Compound & Space group & Case & Theory & Result & lab value \\
\hline
BaSnGe3O9 & P-6c2 & - & r2SCAN & density-of-states mass of conduction electrons 0.39 m_e; effective conduction band density of states (300 K) 6.2e+18 cm⁻³; energy separation between the two lowest conduction bands 1.72 eV; effective hole mass 4.9 m_e; hole DOS effective mass 9.0 m_e; effective density of states at the valence band edge at 300 K 6.8e+20 cm⁻³ & - \\
LaYGaSn & Amm2 & - & r2SCAN & average spin moment per La atom including induced moments 0.27 μ_B; average spin moment per Y atom including induced moments 0.40 μ_B & - \\
ZrMnP & Pnma & - & r2SCAN & net spin moment 0.70 μB/atom & saturation moment per atom = 0.6 μB (orthorhombic TiNiSi-type, 2 K, magnetometry) \\
CaIn$_{2}$As & P4/mmm & - & PBEsol & minimum optical phonon frequency ω$_{min}$ at the Γ point (imaginary modes negative) -61.86 1/cm & - \\
Ba2NiP2 & C2/m & - & r²SCAN+rVV10 & real part of the dielectric function at 633 nm 5.0; imaginary relative permittivity (2nk) at 633 nm 8.5 & - \\
Sr$_{4}$Ti$_{3}$MoO$_{12}$ & C2/m & - & r²SCAN+U & net spin moment 0.00 μB/atom & - \\
L10 VIr & - & +0.5% biaxial strain parallel to (100) & r2SCAN & lattice constant c 3.658 Å; mass density 14.70 g/cm³; mean distance to the closest neighbouring atom 2.664 Å; shortest Ir–X distance (X in the first shell) 2.664 Å; distance from Ir to its farthest first-shell neighbor 2.751 Å; strain perpendicular to the (100) plane -0.319 % & unstrained VIr (tetragonally distorted CsCl type, P4/mmm): a = 2.74, c = 3.68 Å \\
Ti5Ta & Cm & - & r2SCAN & net spin moment 0.00 μB/atom & - \\
TlNd(SeO4)2 & C2/m & - & r2SCAN & E(VB) − E(VB−1) 0.33 eV & - \\
Mg$_{2}$RuH$_{6}$ & Fm$\bar{3}$m & - & r2SCAN & Bader partial charge averaged over Mg sites 1.71 e; Bader partial charge averaged over Ru sites -0.41 e; Bader partial charge averaged over H sites -0.50 e & - \\
Bi$_{3}$SbS$_{3}$Te$_{3}$ & Pm & - & HSE06+D3(BJ) & enthalpy of formation -0.33 eV atom⁻¹ & - \\
Fr2RbCeCl6 & Fm-3m & - & r²SCAN+U & volume magnetization μ$_{0M}$ 0.029 T & - \\
Ba16Zr3Ti12ReO48 & R3m & - & HSE06 & calculated band gap 2.18 eV & - \\
Cu$_{2}$C$_{2}$N$_{3}$H$_{2}$Br$_{2}$ & C2/c & - & r2SCAN & number of electrons in occupied 3d states per Cu atom 9.6; band center ε_3d − E$_{VBM}$ of occupied Cu states -1.69 eV; number of electrons in occupied 2p states per C atom 2.5; band center ε_2p − E$_{VBM}$ of occupied C states -6.52 eV; number of electrons in occupied 2p states per N atom 3.6; band center ε_2p − E$_{VBM}$ of occupied N states -5.96 eV & - \\
C$_{4}$H$_{10}$Se & P2$_{1}$ & P = 4 GPa & rVV10 & distance from Se to its farthest first-shell neighbor 1.490 Å; volume change -17.79 % & - \\
ZnNiFe$_{4}$O$_{8}$ & R3m & - & r2SCAN & molecular-field ordering temperature 739 K; paramagnetic Curie–Weiss temperature -720 K; magnon bandwidth W 161 meV & - \\